Simulation summary

We ran DFT-r2SCAN on ZrNi2Pd (P4/mmm, #123) and found that its ε″ (interband, 0.5 eV) is 7.4, its ε″ (interband, 0.75 eV) is 13, its ε″ (interband, 1 eV) is 16, its ε″ (interband, 1.25 eV) is 21, its ε″ (interband, 1.5 eV) is 39 and its ε″ (interband, 2 eV) is 52.

When RbLiPuS3 (P2_1/m, #11) is calculated with r2SCAN+rVV10, the net magnetization is 0.67 μB/atom.

When LaMg10Pd2 (Fmmm, #69) is calculated with DFT-r2SCAN (remark: metallic, and in good metals electrons carry most of the heat), the K/G is 2.05, the longitudinal acoustic velocity is 4.83 km/s, the transverse elastic wave velocity vt is 2.63 km/s, the average speed of sound is 2.93 km/s, the Debye temperature (ΘD) is 312 K and the minimal lattice thermal conductivity (k_min) is 0.72 W/mK.

When Ba2SrSbO6 (R-3, #148) is calculated with DFT-r2SCAN, the O-site μ_spin magnitude (incl. SOC) is 0.16 μB and the total spin moment (SOC included) is 1.00 μB per formula unit.

When SrCu2O2 (I4_1/amd, #141) is calculated with HSE06, with r2SCAN's spin-orbit correction, the calculated absorber energy bandgap (Eg) in the photodiode is 3.19 eV.

We ran DFT-r2SCAN on Ca2Co2Rh2IrB4 (Fmmm, #69) and found that its ħω_p (intraband, unscreened) is 3.25 eV, its smallest principal Drude plasma energy ħω_p is 2.90 eV, its ħω of the lowest plasmon is 13.95 eV, its solar absorptance αs (opaque) is 50 %, its visible light transmittance of a 10 nm film is 32 % and its hyperbolic window width is 0.00 eV.

We ran r2SCAN+D3(BJ) on ScSiTe3 (P-31m, #162) and found that its incompressibility is 26 GPa.

When CeNiBC (P4/nmm, #129) is calculated with r2SCAN+DMFT at 600 K with a fixed double counting and no 4f levels on trivalent Ce, the magnetic-ion contribution to the states at the poorer edge of the DMFT gap (0 if there is no gap or a wide band sets it) is 0.00 %.

When HfCuGa (Pnma, #62) is calculated with DFT-r2SCAN, the density of states within about 0.4 eV of the Fermi energy is 0.569 states/eV per atom.

When BaZnInSn (R3m, #160) is calculated with PET-OMat-S (machine-learned potential), the incompressibility is 31 GPa.

We ran PBE0 on a nearest-neighbor Sc_{Zr}–Si_{Zr} pair in monoclinic ZrO2 (P2_1/c, #14) and found that its acceptor level (-1/0) above Ev is 1.27 eV.

We ran DFT-r2SCAN on the In_{Al} defect in Ba2Pd6AlAs (R-3m, #166) (1 out of 4) and found that its density of states within about 0.4 eV of the Fermi energy is 0.347 states/eV per atom.

We ran DFT-r2SCAN on Y9Mg5Pt4 (P4/mmm, #123) and found that its ε″ (interband, 0.5 eV) is 89, its ε″ (interband, 0.75 eV) is 46, its ε″ (interband, 1 eV) is 29, its ε″ (interband, 1.25 eV) is 22, its ε″ (interband, 1.5 eV) is 20 and its ε″ (interband, 2 eV) is 13.

We ran PET-OMAD-S (machine-learned potential) on In2Ga5P6Sb (R3m, #160) and found that its formation energy from the elements is -0.27 eV atom⁻¹.

When O'3-NaNiO2 is calculated with r2SCAN+U, the maximum local moment m_max is 0.99 μB, the saturation magnetic polarisation Js is 0.00 T and the energetic preference for ferromagnetism over the lowest-lying alternative ordering is -4.3 meV per magnetic atom. As measured, NaNiO2 (C2/m) has an ordered moment of 1 μB (monoclinic Jahn-Teller distorted layered structure, powder, for Ni, neutron diffraction).

We ran LDA+SOC on TiAg2In (Fm-3m) (remark: doubtful: it includes the strain energy of another functional's geometry) and found that its formation energy from the elements is -0.05 eV atom⁻¹.

When BaCo3(CO3)4 (R3) is calculated with r2SCAN+U, the elastic modulus c11 is 180 GPa, the elastic modulus c12 is 92.7 GPa, the elastic modulus c13 is 59.4 GPa, the elastic modulus c33 is 90.0 GPa, the elastic modulus c44 is 31.6 GPa and the elastic modulus c14 is 13.3 GPa.

When antiperovskite Ca3SnO (Pm-3m) (+0.75% biaxial strain in the (111) plane) is calculated with DFT-PBEsol, the V/N is 22.0 Å3/atom. In experiments on unstrained Ca3SnO (Pm-3m), the volume is 22.59 Å³/atom (diffraction).

We ran DFT-r2SCAN on CuGaGeS4 (I-4) and found that its electric field gradient Vzz at Cu is 2.09 ×10²¹ V/m², its Cu quadrupolar asymmetry parameter ηQ is 0.00, its absolute value of eQV_zz/h at the copper nucleus is 11.1 MHz, its frequency of the uppermost Cu NQR line is 5.55 MHz, its electric field gradient Vzz at Ga is -0.31 ×10²¹ V/m² and its Ga quadrupolar asymmetry parameter ηQ is 0.00.

When MgNiPdZn (I-4m2, #119) is calculated with DFT-r2SCAN, the electric field gradient Vzz at Zn is -1.65 ×10²¹ V/m², the Zn quadrupolar asymmetry parameter ηQ is 0.00, the absolute value of eQV_zz/h at the zinc nucleus is 4.88 MHz and the frequency of the uppermost Zn NQR line is 1.46 MHz.

When CaLaO2(O2) (Cm) is calculated with DFT-r2SCAN, the formation energy from the elements is -2.54 eV atom⁻¹.

When O vacancy in CaSi(BO3)2 (R-3) is calculated with r2SCAN with HSE06 band edges, the unpaired-electron count n_unp at a net charge of +2 is 0.00, the unpaired-electron count n_unp at a net charge of 0 is 0.00, the unpaired-electron count n_unp at a net charge of -1 is 1 and the unpaired-electron count n_unp at a net charge of -2 is 0.00.

We ran DFT-r2SCAN on Pr2Zn6Ge3 (P-62m, #189) and found that its pressure coefficient of the highest-frequency mode is 4.1 cm-1/GPa, its Grüneisen parameter of the highest-frequency mode is 1.41, its minimum mode Grüneisen parameter γ_min (ω ≥ 50 cm-1) is 1.4 and its incompressibility is 85 GPa.

When the (100) surface of Ti4Ir2O (Fd-3m) (ending in half a plane of Ti over Ti) is calculated with DFT-r2SCAN, the WF is 3.67 eV.